| Crystal | Space group | Case | Method | Remark | Result | lab value |
|---|---|---|---|---|---|---|
| Sc2V2O7 | P-1 | (010) facet, terminated by O over O, Sc, V, O and O, from the bulk band edges | r2SCAN+U | - | surface EA 3.9 eV | - |
| delafossite ScCuO2 | R-3m | Ta incorporated on the Cu sublattice, site fraction 1/7 | r2SCAN meta-GGA | - | calculated largest gap near EF 0.611 eV; calculated HOMO-LUMO energy gap ΔEHL 0.611 eV | undoped ScCuO2 (3-layer polytype, R-3m): optical gap = 3.88 eV (powder, UV-vis absorption spectra) |
| CuAg2Zn4 | C2/m | - | r2SCAN meta-GGA | - | real permittivity ε′ at 633 nm -26; imaginary part of the dielectric constant at a wavelength of 633 nm 19 | - |
| Sc3O4 | Pm-3m | spin-orbit: if heavy | r2SCAN meta-GGA | - | phonon-limited resistivity at room temperature along the most conductive direction (r2SCAN, with any spin-orbit correction) 16.98 μΩ cm; maximum-to-minimum directional resistivity ratio from r2SCAN with any spin-orbit coupling correction 1.00; r2SCAN Ziman electron-phonon resistivity at 77 K, SOC-corrected where applicable 0.61 μΩ cm; temperature coefficient of the phonon-limited resistivity at room temperature (r2SCAN, with any spin-orbit correction) 0.493 % per K; electron Drude lifetime τD at room temperature from r2SCAN, with spin–orbit correction if any 14.4 fs; r2SCAN plasma energy including any spin-orbit correction 4.48 eV | - |
| CaHfO3 | R-3 | - | GGA-PBEsol | - | min. optical phonon freq. at Γ (imag. as negative) 121.8 cm⁻¹; mean phonon thermal conductivity κph at a temperature of 300 K 9.034 W/mK; lattice thermal conductivity perpendicular to the c axis at room temperature 10.02 W/mK; lattice thermal conductivity in the c direction at room temperature 7.069 W/mK; average κL at room temperature (isotopically pure) 9.079 W/mK | - |
| ordered Sn0.25Si0.25Ge0.5 | P-4m2 | - | PBEsol on HSE06 bands + spin-orbit coupling | doubtful | c-axis μp at room temperature 2741 cm²/Vs | - |
| SrSc2S4 | Pnma | Zr on Sc's site, site 4c at 0.08 0.25 0.9, in the growth that favours it most | r2SCAN with HSE06 band edges | further charges may be stable | formation energy ΔEf with the Fermi level at the center of the bandgap -0.66 eV | - |
| La14Cr14O39 | C2 | (100) facet | r2SCAN+U | - | surface energy σ 1.4 J m-2 | - |
| Fe2CoRh | Pmma | (111) facet | r2SCAN meta-GGA | - | surface energy σ 2.5 J m-2 | - |
| silicon aluminum zirconium oxynitride glass (Al/(Si+Al+Zr) = 0.37, Zr/(Si+Al+Zr) = 0.07, N/(N+O) = 0.06) | - | - | r2SCAN+rVV10 | a learned potential made the glass | mean Z*_Al 2.80 e; mean Z*_N -2.08 e; mean Z*_O -1.76 e; mean Z*_Si 3.21 e; mean Z*_Zr 4.40 e | - |
| HgNiO2 | R-3m | - | r2SCAN+U | - | hull distance 12 meV atom⁻¹; volumetric mass density 9.34 g/cc; formation enthalpy with spin-orbit coupling -0.857 eV/atom | - |
| CaHf(BO3)2 | R-3 | ion: Mn2+ | a hybrid's calculation of manganese's light (HSE06 ΔSCF on r2SCAN+U's structure, scaled to measurement) | - | Eem(Mn²⁺) 2.199 eV | - |
| SrPdPtGe2 | I-4m2 | - | r2SCAN meta-GGA | - | Ge 4p electron count per atom (filled states) 3.0; barycentre of the filled part of the Ge 4p band referenced to the Fermi energy -3.45 eV | - |
| Ca2ScCrO6 | P2_1/c | - | r2SCAN+U | - | net magnetic moment μ 0.1 Bohr magnetons per atom | - |
| SrPtRuO6 | P312 | for T = 600 K | r2SCAN meta-GGA | metallic, and in good metals electrons carry most of the heat; the lattice part leaves out scattering by electrons, so may be too high | lattice thermal conductivity (kL) 2.8 W/mK; phonon thermal conductivity of the isotopically pure crystal 2.8 W/mK; lattice contribution to the thermal conductivity with 100 nm grains 2.4 W/mK; phonon thermal diffusivity 1.0 mm²/s; volumetric heat capacity at constant volume 2.77 MJ/(m³ K); heat-capacity-weighted mean anharmonic linewidth relative to frequency (%) 3.7 | - |
| TmCoGe2 | Cmcm | - | r2SCAN meta-GGA | - | 5d-projected local density of states at the Fermi level per eV per thulium atom 0.41; 3d-projected local density of states at the Fermi level per eV per cobalt atom 0.68; 4s-projected local density of states at the Fermi level per eV per germanium atom 0.031; 4p-projected local density of states at the Fermi level per eV per germanium atom 0.19 | - |
| Y5Ge3 | Fmmm | Zn substituting for Ge (9-fold site), 1 in 12 | GGA-PBEsol | - | mean density of states in a window of roughly ±0.4 eV centred on EF 1.048 states/eV per atom | - |
| Cs2Ba2NpO6 | C2/m | - | r2SCAN meta-GGA | - | saturation magnetic polarisation Js 0.045 T | - |
| HfTa3C2 | P-3m1 | - | r2SCAN meta-GGA | - | ratio of absorption cross-section to particle volume for a small sphere suspended in water at wavelengths of 400 to 700 nm 13 μm²/μm³; ratio of absorption cross-section to particle volume for a small sphere suspended in water at wavelengths of 700 to 1350 nm 5.5 μm²/μm³ | - |
| CuPd3Te6 | R3 | - | r2SCAN meta-GGA | - | elastic constant C15 3.5 GPa | - |
| K2CaMgBi2 | P-4m2 | - | r2SCAN+rVV10 | - | heat of formation -0.7 eV/atom | - |
| Ca4TaN4 | P-1 | for T = 600 K | r2SCAN meta-GGA | - | lattice thermal conductivity κL in the a direction 2.7 W/mK; lattice thermal conductivity along the b axis 2.6 W/mK; c-axis lattice thermal conductivity 2.4 W/mK | - |
| amorphous Al39La37Mg24 oxide | - | - | r2SCAN+rVV10 | a learned potential made the glass; this method failed its lab check; its conductivities tend to be low | thermal conductivity at 100 K from Allen-Feldman theory 0.406 W/mK; thermal conductivity at 150 K from Allen-Feldman theory 0.583 W/mK; thermal conductivity at 200 K from Allen-Feldman theory 0.709 W/mK; thermal conductivity at 250 K from Allen-Feldman theory 0.796 W/mK; thermal conductivity at 400 K from Allen-Feldman theory 0.932 W/mK; thermal conductivity at 500 K from Allen-Feldman theory 0.974 W/mK | - |
| LiAgZrF6 | P-31c | - | r2SCAN shifted to the HSE06 gap | - | photon energy hν at the 1 per micron onset of direct absorption 6.07 eV; calculated absorption edge offset above Eg 0.63 eV; photon energy hν at the 10 per micron onset of direct absorption 6.35 eV; α_direct at λ = 589 nm 0.00 per μm; maximum theoretical PV efficiency for a 0.5-micrometer-thick absorber (direct absorption only) 0.0 % | - |
| ScGe2NbO8 | I-4 | - | GGA-PBEsol | - | min. optical phonon freq. at Γ (imag. as negative) 141.8 cm⁻¹; one-third of the trace of the high-frequency dielectric tensor 5.538; mean phonon thermal conductivity κph at a temperature of 300 K 6.049 W/mK; lattice thermal conductivity perpendicular to the c axis at room temperature 6.854 W/mK; lattice thermal conductivity in the c direction at room temperature 4.441 W/mK; average κL at room temperature (isotopically pure) 6.088 W/mK | - |
| ordered In0.25Ga0.5Al0.25Sb | Amm2 | - | PET-OMat-S (machine-learned potential) | without LO-TO splitting | highest-frequency Γ mode without LO–TO splitting 297 cm⁻¹ | - |
| CuTa2O6 | Immm | Al incorporated on the Cu sublattice (site 2 of 2), site fraction 1/4 | GGA-PBEsol | - | substitution energy -5.1 eV | - |
| Ta5Ru3 | Cmmm | - | r2SCAN meta-GGA | - | Fermi-level DOS including spin-orbit effects 0.49 per eV per atom; cohesion energy calculated with SO coupling 7.35 eV/atom | - |
| BaMnO4 | P2_12_12_1 | - | HSE06 hybrid DFT | - | calculated direct band gap 1.89 eV | - |
| Nb2O5 | P2_1/m | holes | HSE06 + spin-orbit coupling | - | S (600 K, doping 1e+18 cm⁻³) 787 μV/K; S (600 K, doping 1e+19 cm⁻³) 589 μV/K; S (600 K, doping 1e+20 cm⁻³) 392 μV/K; S (600 K, doping 1e+21 cm⁻³) 207 μV/K | - |
| ordered CaIn0.5Ga0.5N | P4mm | - | SevenNet-0 (machine-learned potential) | - | min. optical phonon freq. at Γ (imag. as negative) 74.34 cm⁻¹ | - |
| Al2SeS | Pmn21 | - | GGA-PBEsol | - | atomic volume 24 Å3/atom | - |